Simulation summary

r²SCAN+rVV10 shifted to the HSE06 gap run on BaSn2O4H2 in P21/m finished: refractive index in the long-wavelength limit = 2.08, ion-clamped dielectric constant = 4.34, refractive index at a wavelength of 589 nm = 2.22, Δn (long-wavelength limit) = 0.189, birefringence value (Δn) at λ = 589 nm = 0.304, Abbe number = 9.3
HSE06 run on SnZr2MgSe6 in R3 finished: calculated E_g = 1.01 eV
r²SCAN run on AlRu3Si2 in P4/mmm finished: occupation n_4d per Ru atom = 7.6, centre of gravity of the occupied Ru 4d states with respect to the Fermi energy = -2.78 eV, occupation n_3p per Al atom = 2.0, centre of gravity of the occupied Al 3p states with respect to the Fermi energy = -4.22 eV, occupation n_3p per Si atom = 2.5, centre of gravity of the occupied Si 3p states with respect to the Fermi energy = -4.91 eV
r²SCAN run on Sr4Ba3O7 in Immm, ε = -3.6% along [001], all other strain components zero (remark: without LO-TO splitting) finished: highest-frequency Γ mode without LO–TO splitting = 461 cm^-1
r²SCAN run on SnTi3 in Pmmn finished: ħω_p (intraband, unscreened) = 1.90 eV, minimum unscreened plasma energy over polarizations = 1.58 eV, ħω of the lowest plasmon = 16.90 eV, solar absorptance α_s (opaque) = 45 %, light transmittance τ_v of a 10 nm layer = 24 %, width of the energy range where the principal components of Re ε differ in sign = 0.00 eV
r²SCAN run on BiTeO3F in Pca21 (remark: signs depend on the cell's orientation) finished: piezoelectric polarisation per unit strain, e15 = -0.68 C m⁻², piezoelectric polarisation per unit strain, e24 = 0.18 C m⁻², piezoelectric polarisation per unit strain, e31 = 0.33 C m⁻², piezoelectric polarisation per unit strain, e32 = 1.64 C m⁻², piezoelectric polarisation per unit strain, e33 = -0.42 C m⁻²
r²SCAN run on Au2ScY in P4/mmm finished: color coordinate L* = 70, CIELAB a* = 10, CIELAB b* = 15, C* = 18
optB88-vdW run on Cd2MgTe3 in C2 finished: calculated E_g = 0.76 eV
r²SCAN+U run on Sr6Co2RuO12 in C2/m (remark: metallic, and in good metals electrons carry most of the heat) finished: Debye temperature = 469 K, κ_min = 1.3 W/mK
r²SCAN run on GaAu in P21/m, in the unit cell of AuAl finished: bulk modulus B = 122 GPa
r²SCAN run on Mn3N in Amm2 (remark: metallic, and in good metals electrons carry most of the heat) finished: K/μ = 1.16, P-wave velocity V_P = 5.95 km/s, speed of sound (transverse waves) = 3.77 km/s, average elastic wave velocity v_m = 4.14 km/s, Debye temperature = 539 K, κ_min = 1.4 W/mK
r²SCAN+rVV10 run on cubic tripotassium antimonide in Fm-3m finished: formation energy per atom = -0.55 eV atom⁻¹ [measured: K3Sb (hexagonal DO18, P63/mmc): formation enthalpy = -188 kJ/mol (298 K)]
HSE12 run on (100) PtCs2F4Cl2 surface in I4/mmm, 3.5 Å slab finished: surface ionization potential (IP) = 7.90 eV
r²SCAN run on In3Ir2Sr3 in C2/m finished: Sr 4d projected DOS at the Fermi level (states/eV per Sr atom) = 0.22, Ir 5d projected DOS at the Fermi level (states/eV per Ir atom) = 0.56, In 5s projected DOS at the Fermi level (states/eV per In atom) = 0.036, In 5p projected DOS at the Fermi level (states/eV per In atom) = 0.41
GGA-PBEsol run on rutile magnesium difluoride in P42/mnm, shear strain of +4.5% between the [001] and [110] directions finished: lowest optical phonon frequency at Γ (imaginary shown as negative) = 84.02 cm^-1, average κ_L at room temperature = 19.37 W/mK, κ_L perpendicular to c at room temperature = 16.11 W/mK, κ_L along the c axis at room temperature = 25.89 W/mK, average κ_L at room temperature (isotopically pure) = 19.63 W/mK [measured: unstrained MgF2 (P42/mnm): thermal conductivity = 14.7 W/(m K) (polycrystal, hot-pressed), thermal conductivity = 21 W/(m K) (single crystal, in the basal plane), thermal conductivity = 0.21 W/(cm K) (single crystal, along c, at 273 or 293 K)]
r²SCAN run on CuSeO4 (copper(II) selenate) in C2221 finished: bulk modulus B = 27 GPa
HSE06 + SOC run on AgInTe2 in Pna21, holes finished: thermoelectric power at 900 K and a carrier density of 1e+18 cm⁻³ = 561 μV/K, thermoelectric power at 900 K and a carrier density of 1e+19 cm⁻³ = 406 μV/K, thermoelectric power at 900 K and a carrier density of 1e+20 cm⁻³ = 218 μV/K, thermoelectric power at 900 K and a carrier density of 1e+21 cm⁻³ = 69 μV/K
r²SCAN run on Ba2UO5 in C2/c finished: b-axis hole effective mass = 1.9 m_0, m_h at 9° to [001] = 14 m_0, hole effective mass at 9° from the normal to the bc plane = 27 m_0
r²SCAN+rVV10 and HSE06 run on GdKGeS4 in P21 finished: ion-clamped dielectric constant = 4.43, ionic dielectric constant ε_ion = 4.94, index of refraction = 2.10, refractive index anisotropy (Δn) = 0.274, sub-bandgap reflectance = 0.127, optical polarizability = 22.3 Å³ per formula unit
r²SCAN run on Ir2HfSc2 in P-3m1 finished: lowest optical phonon frequency at Γ (imaginary shown as negative) = 122.2 cm^-1
r²SCAN + SOC run on PaAc3Sr2N6 in C2/m finished: valence-band spin splitting = 0.00 meV, linear spin-splitting coefficient for holes = 0.00 eV Å, CB spin splitting = 0.00 meV, spin-splitting parameter α of the conduction band = 0.00 eV Å
PET-OMat-S (machine-learned potential) run on NaH2SI in Pmma finished: lowest optical phonon frequency at Γ (imaginary shown as negative) = 37.26 cm^-1
r²SCAN run on GdLa15O24 in C2 finished: magnetization = 0.11 T
r²SCAN run on C15 HfFe2 in Fd-3m finished: occupation n_5d per Hf atom = 3.2, centre of gravity of the occupied Hf 5d states with respect to the Fermi energy = -2.40 eV, occupation n_3d per Fe atom = 6.7, centre of gravity of the occupied Fe 3d states with respect to the Fermi energy = -2.52 eV
r²SCAN run on SnHfMg2O6 in R3 finished: modulus of elasticity in shear = 99.4 GPa, Young's modulus of elasticity = 251 GPa, Poisson coefficient = 0.26, density = 6.52 g/cm3, bulk modulus under hydrostatic loading = 175 GPa, universal anisotropy index A^U = 0.03
HSE06 run on wurtzite aluminium nitride in P63mc, B_Al–O_N finished: E_b for B_Al^{0} + O_N^{+} → (B_Al–O_N)^{+} (positive = bound) = 0.85 eV, E_b for B_Al^{0} + O_N^{0} → (B_Al–O_N)^{0} (positive = bound) = 1.41 eV, E_b for B_Al^{0} + O_N^{-} → (B_Al–O_N)^{-} (positive = bound) = 1.32 eV
r²SCAN + SOC run on Ba3Co(CN)3 in P63/m (remark: The undoped crystal's own electrons and holes change the coefficient by 10 μV/K or more up to 10¹⁸ per cm³ at 600 K and up to 10¹⁹ at 900 K, and the second set's often at heavier doping and lower temperature too. Those values hang on the gap, and on giving electrons and holes the same relaxation time. r2SCAN usually makes a gap too narrow. HSE06 gives these bands a gap of 1.18 eV) finished: intrinsic S_aa(600 K) = -448 μV/K, intrinsic S_aa(900 K) = -312 μV/K, thermopower S (undoped, c direction, 600 K) = 286 μV/K, thermopower S (undoped, c direction, 900 K) = 189 μV/K
PET-MAD-S 1.6 (machine-learned potential) run on tetragonal triuranium silicide, +2.4% equibiaxial strain in (100) finished: E(ε) − E(0) = 16.57 meV per atom, direction-averaged in-plane stress σ_ip (positive for tension) = 5.568 GPa
HSE06 run on Pd3CaO4 in Pm-3n finished: calculated E_g = 0.34 eV [measured: band gap = 0.25 eV (cubic NaPt3O4-type, ceramic, transport measurements)]
rVV10 run on RuN3O3Cl in P63mc finished: lowest optical phonon frequency at Γ (imaginary shown as negative) = 39.56 cm^-1
r²SCAN run on Al2Ni2Sc in P4/nmm finished: color coordinate L* = 76, CIELAB a* = -1, CIELAB b* = 0.00, C* = 1
dielectric-dependent PBE0 run on interface between a-Al0.9P0.1O1.6 and 4H-SiC (remark: a learned potential made the glass) finished: calculated E_g of the dielectric = 7.581 eV